compound, symmetry, case, experiment, method, result
hexagonal Hf3Cu4Si2, P-62m, -, -, r2SCAN, plasma energy (a) 2.5 eV; plasma energy (c) 2.5 eV
BaGa2HfO6, R-3, -, -, LC-ωPBE, computed band gap 10.61 eV
Ga4Te3Se3, P1, at 8 GPa, -, HSE06, computed band gap 1.57 eV
triclinic SrMoN3, P1, "nitrogen vacancy, Wyckoff site 1a, x = 0.65, y = 0.38, z = 0.68", -, DD-RSH-CAM, transition level above valence band (+2/+1) 0.84 eV; transition level below conduction band (+2/+1) 0.72 eV; transition level above valence band (+1/0) 1.01 eV; transition level below conduction band (+1/0) 0.54 eV
trigonal Ba3Sc2MoO9, P-3m1, calculated at 600 K, -, r2SCAN, cubic forces at classical thermal displacements percent of harmonic 20; four phonon percent of heat carrying phonons scattering 15; tunnelling percent of conductivity 26
tetragonal CaRh2GaSn, P4/nmm, -, -, r2SCAN, colour CIELAB (L*) 80; colour CIELAB (a*) -4; colour CIELAB (b*) 4; colour CIELAB (C*) 5
tetragonal Cu3AsO4, I-42m, -, -, r2SCAN, mean Bader basin volume (Cu) 13.0 Å³; mean Bader basin volume (As) 8.1 Å³; mean Bader basin volume (O) 12.2 Å³
orthorhombic Fe5Co2Ni, Cmm2, "uniaxial [100] strain of +2%, laterally clamped", -, SOGGA, density of states within about 0.2 eV of the Fermi level 1.115 states/eV per atom; spin polarisation near the Fermi level -40.60 %; largest spin moment on one atom 2.457 μB
A15 Mo3Al, Pm-3n, -, -, LDA, volume 14.7 Å³/atom
orthorhombic NiMoO4, Cmcm, -, "NiMoO4 (C2/m): highest zone-centre phonon = 961.7 cm⁻¹ (single crystal, 295 K, Raman spectroscopy)", r2SCAN+U, "highest vibration at Γ, without the longitudinal shift 953 cm⁻¹; share of the strongest infrared line in the strength of all 35 %; strength of the strongest infrared line 1400 km/mol per formula unit; strength per volume of all the infrared lines 52.47 km/mol per Å³; frequency of the strongest infrared line 737 cm⁻¹"
monoclinic Fr5TlBr6, C2/m, -, -, r2SCAN+rVV10, energy above hull 60 meV/atom; density 5.27 g/cm³; formation energy with spin-orbit coupling -1.745 eV/atom
orthorhombic Ni6RuPt5, Immm, -, -, r2SCAN, "sizes of spin moments (with spin-orbit coupling, Ni) 0.91 μB; sizes of spin moments (with spin-orbit coupling, Ru) 1.58 μB; sizes of spin moments (with spin-orbit coupling, Pt) 0.36 μB; net spin moment (with spin-orbit coupling) 8.47 μB per formula unit"
monoclinic Sr2Ag2ZrS5, C2/m, conduction-band electrons, -, HSE06 + spin-orbit coupling, Seebeck coefficient at 300 K (doping 1e+18 per cm³) -473 μV/K; Seebeck coefficient at 300 K (doping 1e+19 per cm³) -280 μV/K; Seebeck coefficient at 300 K (doping 1e+20 per cm³) -116 μV/K; Seebeck coefficient at 300 K (doping 1e+21 per cm³) -23 μV/K
rhombohedral YCuZn6, R-3m, -, -, r2SCAN, permittivity at 633 nm (ε1) -7.6; permittivity at 633 nm (ε2) 12
trigonal RbFe(SO4)2, P-3, calculated at 300 K, -, r2SCAN+U, cubic forces at classical thermal displacements percent of harmonic 14
rhombohedral Ti2GaC, R3m, +2% uniaxial strain parallel to [1-100], -, r2SCAN+SOC, density of states within about 0.2 eV of the Fermi level 0.296 states/eV per atom; mean Fermi velocity 4.760 10⁵ m/s